Computed values

Within GGA-PBE, CsCaNi4As4 (space group P4/mmm) is found to have a calculated electronic band gap of 0.0 eV. A neutral zirconium vacancy (V_Zr) in C15 ZrMo2 (in the zirconium-rich limit, using a cell of 24 atoms) was studied in r²SCAN, where its ΔEf equals 5.8 eV. Within PET-OMAD-S (machine-learned potential), half-Heusler MgAuSn is found to have a heat of formation of -0.5 eV per atom. Within HSE06+D3, NiAs-type MnSe (space group P63/mmc) is found to have a magnetic moment of 0.0 μ_B/atom. Within r2SCAN+rVV10, Ba2CaI3Br3 (space group P3) is found to have a heat of formation of -2.2 eV per atom. LiTlHgO3 (space group C2/m) was studied in HSE, where its calculated smallest valence-to-conduction band separation at the same k-point equals 1.19 eV. TiVGa5 (space group Pmc21) was studied in GGA-PBE, where its heat of formation equals -0.3 eV per atom. Ca2HfTiO6 (space group R3) was studied in r²SCAN, where its calculated electronic band gap equals 3.8 eV. Experimentally, KBr (Fm-3m) has a shear modulus of 7.9 GPa (rock salt, single crystal, 300 K, Hill average of single-crystal constants, ultrasonic pulse), a Young's modulus of 27 GPa, a C11 of 34.5 GPa (NaCl type, single crystal, 298 K), a C12 of 5.8 GPa (NaCl type, single crystal, 298 K, adiabatic) and a C44 of 5.07 GPa (cubic, single crystal, 298 K). Within GGA-PBEsol, B1 KBr is found to have a G_VRH of 8.16 GPa, an E_VRH of 20.82 GPa, a C11 of 36.98 GPa, a C12 of 4.81 GPa, a C44 of 4.98 GPa and a highest phonon frequency at q = 0 for the cell used in the calculation of 122.8 cm^-1. Within PET-OMAD-S (machine-learned potential), HfTaC2 (space group C2/m) (C2/m ordering) is found to have a bulk modulus K of 268 GPa. Within r²SCAN, SrB2S4 (space group R-3) is found to have a density ρ of 2.49 g cm⁻³, an energy above the lowest-energy combination of other phases of 13 meV per atom and a crystal binding energy relative to isolated atoms of 4.80 eV per atom. Measurements on NbAs2 (C2/m) find a = 9.356, b = 3.383, c = 7.797 Å (powder X-ray diffraction, on the paper's own axes) and a density of 7.41 g/cm³ (monoclinic). NbAs2 (space group C2/m) was studied in GGA-PBEsol, where its cell length a equals 9.337 Å, its lattice parameter b equals 3.362 Å, its unit-cell parameter c equals 7.773 Å, its density ρ equals 7.584 g cm⁻³, its mean distance to the closest neighbouring atom equals 2.598 Å and its β (conventional cell) equals 119.4 degrees. Within r2SCAN, from the optical spectrum, LiCuAl (space group Imma) is found to have an intraband plasma energy ħω_p of 5.38 eV. NaLi2TaTe4 (space group P-42m) was studied in r2SCAN+rVV10, where its density ρ equals 3.79 g cm⁻³, its energy above the lowest-energy combination of other phases equals 104 meV per atom and its crystal binding energy relative to isolated atoms equals 3.54 eV per atom. LaCu2Si2 (space group I4/mmm) was studied in GGA-PBEsol, where its phonon-limited in-plane resistivity ρab at 300 K equals 12.40 uOhm cm, its 300 K lattice-scattering resistivity along c equals 11.77 uOhm cm, its total EPC strength λ equals 0.267 and its electron MFP at 300 K equals 13.30 nm. NaAs3 (space group R-3m) was studied in PET-OMat-S (machine-learned potential) (remark: doubtful: the cell is unstable against strain in DFT), where its C11 equals 0.49 GPa, its C12 equals 25.05 GPa, its C13 equals 6.79 GPa, its C33 equals 25.81 GPa and its C44 equals 0.18 GPa.